Calculated properties

With r2SCAN+U shifted to the HSE06 gap, we obtain for FrMn4O8 (francium manganese oxide) in C2/m, monoclinic a calculated absorption threshold measured from the band-gap energy of 0.90 eV, a direct-transition absorption onset at α = 10 × 10⁴ cm⁻¹ of 2.99 eV, a 589 nm absorption coefficient due to k-conserving transitions of 0.098 per μm and a photovoltaic efficiency limit of a 0.5 μm film from direct optical transitions of 10.0 %. Calculations on Cd2Fe2O7 (cadmium iron oxide) in Fd-3m, cubic with HSE06 yield a calculated band gap of 0.87 eV. Calculations on NaCaFeAmO6 in F-43m, cubic with r2SCAN+U yield an E above hull of 136 meV atom⁻¹, a volumetric mass density of 5.94 g/cm3 and an E_form (SOC) of -2.304 eV atom⁻¹. With r2SCAN shifted to the HSE06 gap, we obtain for CdGaON in Pca2_1, orthorhombic a long-wavelength index of refraction of 2.25, an electronic contribution to the dielectric constant of 5.06, an optical constant n at 589 nm of 2.44, a zero-frequency electronic birefringence Δn(0) of 0.014, an optical anisotropy Δn (589 nm) of 0.195 and a direct-transition absorption onset at α = 1 × 10⁴ cm⁻¹ of 1.67 eV. Experimentally, CuAuSe4 (P21/m) has a volume of 21.67 Å³/atom (diffraction). With r²SCAN, we obtain for CuAuSe4 (copper gold selenide) in P2_1/m, monoclinic a volume of 22.6 Å3/atom. Calculations on LaSb5O12 in R-3m, rhombohedral with r²SCAN yield a u_rms of La along c at 298 K of 0.066 angstrom, a root mean square atomic displacement (La, ⊥ c, 298 K) of 0.079 angstrom, a u_rms of Sb along c at 298 K of 0.063 angstrom, a root mean square atomic displacement (Sb, ⊥ c, 298 K) of 0.066 angstrom, a u_rms of O along c at 298 K of 0.086 angstrom and a root mean square atomic displacement (O, ⊥ c, 298 K) of 0.089 angstrom. With r²SCAN, we obtain for K8Au2OSe in Cmmm a mean atoms-in-molecules (AIM) basin volume for K of 32.1 Å3, a mean atoms-in-molecules (AIM) basin volume for Au of 69.3 Å3, a mean atoms-in-molecules (AIM) basin volume for O of 22.5 Å3 and a mean atoms-in-molecules (AIM) basin volume for Se of 69.4 Å3. With r²SCAN, we obtain for Fe2Rh6B (iron rhodium boride) in Fm-3m, cubic an ε″ (interband, 3 eV) of 14 and an ε″ (interband, 5 eV) of 5.0. Calculations on RbScZnBr3Cl3 in P1 with SevenNet-l3i5+D3(BJ) (machine-learned potential) yield a volume of 30.6 Å3/atom. Calculations on KBaI3 (potassium barium iodide) in Cmcm, orthorhombic with r2SCAN+rVV10 yield a shortest Ba–I bond length of 3.39 angstrom and a shortest K–I bond length of 3.49 angstrom. Calculations on the (110) face of fluorite-type GdH2 (terminated by GdH2 over GdH2) with r²SCAN yield an E_vac − E_F of 1.87 eV. With PBEsol, we obtain for intermetallic Zn7Rh2 in P-31m, trigonal a density of states within about 0.2 eV of the Fermi energy of 0.593 states/eV per atom. Calculations on intermetallic Li6Eu5Sn9 in Cmcm, orthorhombic with r²SCAN yield an ω_p of 1.60 eV, an rms Fermi velocity ⟨v_F²⟩^(1/2) of 2.77 ×10⁵ m/s, a resistivity–mean free path product (ρλ) of 57.4 ×10⁻¹⁶ Ω m², a lowest free-carrier plasma energy of 0.81 eV, a maximum Drude plasma frequency of 2.44 eV and a figure of merit ρλ along the optimal transport axis of 26.0 ×10⁻¹⁶ Ω m². Calculations on intermetallic BaLuPd2Ga2 in P-3m1, trigonal with PBEsol yield a lowest optical-branch frequency at the BZ center (negative for an imaginary mode) of 54.92 1/cm, a phonon-limited basal-plane resistivity at 300 K of 26.41 micro-ohm cm, a phonon resistivity ρ_ph parallel to c at T = 300 K of 72.54 micro-ohm cm, a λ_e-ph of 0.490 and an electron mean free path at 300 K of 4.553 nm. With r²SCAN, we obtain for Ta2Fe3Si in P63/mmc an elastic shear modulus of 126 GPa, a Young's modulus of elasticity of 313 GPa, a Poisson coefficient of 0.24, a volumetric mass density of 11.7 g/cm3, a bulk modulus (K) of 200 GPa and a universal anisotropy factor A_U of 0.23. With PET-OMat-S (machine-learned potential), we obtain for intermetallic Ti2LiAl3 in Cmmm, orthorhombic a formation energy per atom of -0.30 eV atom⁻¹. With r2SCAN+U, we obtain for In3MoO7 (indium molybdenum oxide) in P2_1, monoclinic a hole effective density of states (Nv) at 300 K of 7.1e+20 cm⁻³, a ΔE to next VB (same spin) of 0.00 eV and a splitting between the highest spin-up and highest spin-down valence states of 0.97 eV. With r2SCAN+rVV10, we obtain for C13H9ClN2O2 in P2_1, monoclinic a DOS effective mass m_d* of the conduction band of 5.1 m0, an effective density of states in the conduction band at 300 K of 2.9e+20 cm⁻³, an energy separation to the next conduction band of 0.00 eV, an effective mass (holes) of 7.1 m0, a hole density-of-states effective mass of 12 m0 and a hole effective density of states (Nv) at 300 K of 1.1e+21 cm⁻³. Calculations on YZrF6 (yttrium zirconium fluoride) in Fm-3m, cubic with HSE06 yield a lowest optical-branch frequency at the BZ center (negative for an imaginary mode) of 61.55 1/cm. With mBEEF, we obtain for Be2SnGeAs4 in I-4 (-1% biaxial strain in the (001) plane) a volume of 20.7 Å3/atom. Calculations on AlSi2P in R3m, rhombohedral with HSE06 yield a N_v*K* for holes (HSE06) of 2.2, a smallest eigenvalue of the HSE06 hole effective mass tensor of 0.34 m0, a m_h* in the heaviest direction (HSE06) of 1.86 m0, a smallest HSE06-calculated vertical energy distance from the hole band to the next band near the VB edge of 0.03 eV, an assured HSE06 complexity factor for holes of 2.2 and an assured HSE06 hole DOS effective mass of 0.79 m0. Calculations on defect chalcopyrite ZnIn2Te4(100) deposited on cuprite Cu2O(110) with r2SCAN+rVV10 yield an ideal work of separation (W_sep) of 0.593 J/m2, a smallest cross-interface atomic separation of 2.45 angstrom and an interface dipole of 0.945 eV. Calculations on intermetallic YMg4Pt15 in P4/mmm, tetragonal with r²SCAN yield a 4d-projected electron count per Y site in the occupied bands of 2.3, a mean energy of the filled yttrium 4d states measured from the Fermi level of -3.44 eV, a 5d-projected electron count per Pt site in the occupied bands of 9.0 and a mean energy of the filled platinum 5d states measured from the Fermi level of -3.26 eV. With r²SCAN, we obtain for Li2U3O7(PO4)2 in I4_1/amd, tetragonal a wavenumber ν̃ of the most intense IR line of 971 1/cm, a highest infrared intensity among the vibrational modes of 3430 km/mol, a sum of IR intensities of 17908 km/mol and a wavenumber of the highest-lying longitudinal polar phonon of 1089 1/cm.